Computed values

crystal & space group & system & theory & remark & result & observed \\
\hline
ThI3Cl & C2/m & - & r²SCAN+rVV10 & - & Th–Cl nearest-neighbor distance 2.79 Å; Th–I nearest-neighbor distance 2.95 Å & - \\
Ba3Nb2O7 & Cmmm & - & r²SCAN+rVV10 & - & Nb–O nearest-neighbor distance 2.01 Å; Ba–O nearest-neighbor distance 2.79 Å & - \\
Ga3AlP3Sb & R3m & - & PBEsol & - & min. optical phonon freq. at Γ (imag. as negative) 46.10 cm-1; average κL at 300 K 19.59 W/mK; κ_lat ⊥ c at 300 K 22.84 W/mK; lattice thermal conductivity in the c direction at 300 K 13.11 W/mK; average κL at 300 K (isotopically pure) 20.16 W/mK & - \\
ZrCo3B & Pm-3m & on the lattice of ZrRh3B & LDA & without LO-TO splitting & highest phonon wavenumber at q = 0 (without LO–TO splitting) 484 cm-1 & - \\
Cs2RbAsO4 & Imm2 & - & r2SCAN & - & electron density-of-states effective mass 0.46 m0; effective DOS Nc (T = 300 K) 7.9e+18 per cm³; gap to the next-higher conduction band 1.56 eV; effective mass (holes) 9.3 m0; valence-band density-of-states effective mass 13 m0; valence-band effective DOS at 300 K 1.2e+21 per cm³ & - \\
hafnium(IV) sulfide (HfS2) & R-3m & - & r²SCAN+rVV10 & - & IE (monolayer) 6.71 eV; electron affinity of an isolated layer 5.08 eV; single-layer thickness (outermost atoms, center to center) 2.87 Å; strain ε of the layer when freed from the bulk 0.0 %; centre-to-centre layer separation in the crystal 6.01 Å; min. interlayer contact length 3.77 Å & - \\
SnBr2 & P-3m1 & sheet, 1 layer & r²SCAN+rVV10 & - & energy of cleavage 0.18 J m⁻² & - \\
Ba4Nb2O9 & P63/m & hole trapped by its own lattice distortion & r2SCAN & - & energy gain of the trapped state over the delocalized state 0.92 eV; level energy relative to the VBM (E − E_VBM) 2.43 eV; energy cost of the lattice distortion 1.51 eV & - \\
LaCrIrO6 & P-31c & - & r²SCAN+U & - & Vzz(La) -7.47 ×10²¹ V/m²; η of the EFG at La 0.00; magnitude of the La quadrupole coupling constant 37.2 MHz; highest La NQR frequency 7.97 MHz; Vzz(Cr) 0.56 ×10²¹ V/m²; η of the EFG at Cr 0.00 & - \\
BaSbO(BO3) & Pnma & - & r2SCAN & - & cell volume per atom 15.4 Å³/atom & - \\
ZrW2MoSe3S5 & Pm & +0.5% uniaxial strain along [100] & HSE06+D3(BJ) & - & calculated band gap Eg 0.00 eV & - \\
Ti5BBi3 & P63/mcm & - & r2SCAN & - & Vzz(B) 0.46 ×10²¹ V/m²; η of the EFG at B 0.00; magnitude of the B quadrupole coupling constant 0.454 MHz; highest B NQR frequency 0.227 MHz; Vzz(Bi) -36.8 ×10²¹ V/m²; η of the EFG at Bi 0.51 & - \\
TaSeS & R3m & 2 + 2 superlattice & r²SCAN+rVV10 & - & calculated band gap Eg 0.00 eV & TaSeS (1T, P-3m1): band gap 0 eV (a metal, no gap) \\
FeSi-type RuSi & P213 & start: r²SCAN & GW (G0W0@r²SCAN) & - & calculated band gap Eg 0.44 eV & band gap 0.26 eV (electrical transport) \\
CIn4Cl6O & R3m & - & r²SCAN+D3(BJ) & - & formation energy from the elements -0.94 eV/atom & - \\
Nb4Ga4BiSb3 & I4mm & - & PBEsol & - & formation energy from the elements -0.26 eV/atom & - \\
Y2ZnSnO6 & C2/m & at 5 GPa & r2SCAN & - & unit-cell parameter a 9.678 Å; length of lattice vector b 5.467 Å; c 5.442 Å; mass per unit volume 6.322 g/cm3; ⟨dNN⟩ 2.059 Å; distance from yttrium to the closest atom in its first coordination shell 2.181 Å & - \\
NbV3C2 & Imma & - & r2SCAN & - & unscreened Drude plasma frequency ħω_p 3.81 eV; lowest bare plasma energy over all polarisations 3.65 eV; lowest plasmon frequency 21.97 eV; solar absorptance at zero transmittance 43 %; T_vis of a 10 nm film 21 %; width of the energy range where the principal components of Re ε differ in sign 0.00 eV & - \\
BaDy2Se4 & Pnma & - & r²SCAN+rVV10 & - & electron effective mass along [010] 0.27 m0; electron effective mass me* along the c direction 0.60 m0; electron mass parallel to the a-axis 1.0 m0 & - \\
BiCd2ZrO6 & R3 & - & r2SCAN & - & total ms (with SOC) 0.90 μB per formula unit & - \\
CrMnP2 & Pmc21 & - & r2SCAN & - & Mn–P nearest-neighbor distance 2.36 Å; Cr–P nearest-neighbor distance 2.39 Å & - \\
Zn2SiS4 & I-42m & at 600 K & r2SCAN & - & κ_lat (a axis) 5.3 W/mK; lattice thermal conductivity along [010] 5.3 W/mK; κph ∥ c 7.3 W/mK & - \\
Cu2PtBr6 & R-3 & - & r²SCAN+rVV10 shifted to the HSE06 gap & - & static index of refraction (electronic only) 2.75; clamped-ion dielectric permittivity ε(∞) 7.54; n at 589 nm 3.83; static electronic birefringence 0.425; birefringence (λ = 589 nm) 0.715; direct absorption edge (α = 1 μm⁻¹) 1.88 eV & - \\
Cs2PtC2 & P-3m1 & - & r²SCAN+SOC & The undoped crystal's own electrons and holes change the coefficient by 10 μV/K or more up to 10¹⁸ per cm³ at 900 K, and the second set's often at heavier doping and lower temperature too. Those values hang on the gap, and on giving electrons and holes the same relaxation time. r2SCAN usually makes a gap too narrow. HSE06 gives these bands a gap of 1.53 eV & intrinsic Seebeck coefficient along the a axis at 600 K -856 μV K⁻¹; intrinsic Seebeck coefficient along the a axis at 900 K -624 μV K⁻¹; thermopower S (undoped, c direction, 600 K) 117 μV K⁻¹; thermopower S (undoped, c direction, 900 K) 87 μV K⁻¹ & - \\
BaSrCu2O4 & Amm2 & - & r²SCAN and HSE06 & - & elastic modulus c11 194 GPa; elastic modulus c12 44.2 GPa; elastic modulus c13 83.5 GPa; elastic modulus c22 107 GPa; elastic modulus c23 65.1 GPa; elastic modulus c33 214 GPa & - \\
PdSiS3 & C2/m & - & HSE06 & - & calculated band gap Eg 2.33 eV & - \\
HgCd2Se3 & Cc & N on Se's site, site 4a at 0.37 0.25 0.63 & HSE06 & further charges may be stable & transition level (2+/-) above Ev 0.11 eV; transition level (2+/-) below Ec 0.82 eV & - \\
Rb2KLiTe2 & Ibam & - & r²SCAN+rVV10 shifted to the HSE06 gap & - & direct absorption edge (α = 1 μm⁻¹) 2.93 eV; calculated absorption edge offset above Eg 0.08 eV; direct absorption edge (α = 10 μm⁻¹) 3.72 eV; linear absorption coefficient (direct transitions, 589 nm) 0.00 per μm; ideal solar cell efficiency for a 0.5 μm thick absorber with direct absorption only 5.3 % & - \\
ScPtBi & F-43m & - & r2SCAN & - & centroid of the phonon DOS 137 cm-1; Debye temp. (from avg. phonon frequency) 263 K; largest gap in the vibrational density of states (VDOS) 55 cm-1; phonon zero-point energy EZP 25.5 meV atom⁻¹; specific isochoric heat capacity cv at T = 298 K 0.160 J g⁻¹ K⁻¹ & - \\
MgCdHg2Te4 & I-42m & - & PBEsol & doubtful: the gap is so narrow that the bands may be inverted & hole conductivity effective mass (directional harmonic mean) 0.080 m0 & - \\
HgTe0.619Se0.381 & P3221 & random-alloy phase & HSE06 & - & calculated E_gap with SO coupling 1.07 eV; calculated lowest direct bandgap 1.27 eV; calculated Eg bowing factor 0.15 eV & - \\
C23H18Ag2N12 & P1 & - & r²SCAN+rVV10 & - & valence-band separation Ev1 − Ev2 0.00 eV & - \\